DFT results

- ordered Ga1.5In0.5S3 (space group R3, No. 146): r²SCANh calculated smallest direct gap 1.696 eV
- half-Heusler YPdSb (space group F-43m, No. 216): hybrid DFT (HSE06) calculated smallest direct gap 1.389 eV
- CB4Cl6O (space group R3m), at 1 GPa: PBEsol+D3(BJ) calculated smallest direct gap 3.951 eV
- In2AlPSb2 (space group I-4m2, No. 119), in the In2GaPSb2 lattice: DFT (r2SCAN) calculated smallest direct gap 0.635 eV
- Fr2NbSeCl5 (space group I4mm, No. 107), -1.5% uniaxial deformation along [001]: r²SCANh calculated smallest direct gap 2.675 eV
- beta-cristobalite silicon dioxide (space group I-42d, No. 122): r²SCAN+D3(BJ) calculated smallest direct gap 6.673 eV; vs experimental value: SiO2 (P42/mnm): optical gap = 8.75 eV (single crystal, 290 K, optical absorption threshold)
- InScN2 (space group Pmc21): PBE0 calculated smallest direct gap 3.913 eV
- HgCd4S2Te3 (space group R3m, No. 160): hybrid DFT (HSE06) calculated smallest direct gap 0.457 eV
- Rb3RhH6 (space group Fm-3m, No. 225), at 3 GPa: DFT (r2SCAN) calculated smallest direct gap 3.684 eV
- AgGaS2 (space group P-4m2): hybrid DFT (HSE06) calculated smallest direct gap 1.841 eV; vs experimental value: AgGaS2 (I-42d): band gap = 2.73 eV
- LiBeAs (space group P63mc): DFT (r2SCAN) calculated smallest direct gap 2.205 eV
- CdAlSiN3 (space group P2_1, No. 4), -1.5% biaxial strain parallel to (100): HSEsol calculated smallest direct gap 4.329 eV, energy relative to the unstrained cell 6.217 meV/atom, mean in-plane stress, positive in tension -5.997 GPa
- MgLa2GeO6 (space group R-3): evGW0@PBEsol calculated smallest direct gap 7.950 eV
- Cs2ZnCl2Br2 (space group I4/mmm, No. 139): r²SCAN-L calculated smallest direct gap 3.284 eV
- TiSHCl (space group R3m), +1.6% biaxial strain in the (0001) plane: DFT (r2SCAN) calculated smallest direct gap 1.613 eV
- Al2BP3 (space group P3m1, No. 156), +3% uniaxial deformation along [0001]: GW (G₀W₀@HSE06) calculated smallest direct gap 2.520 eV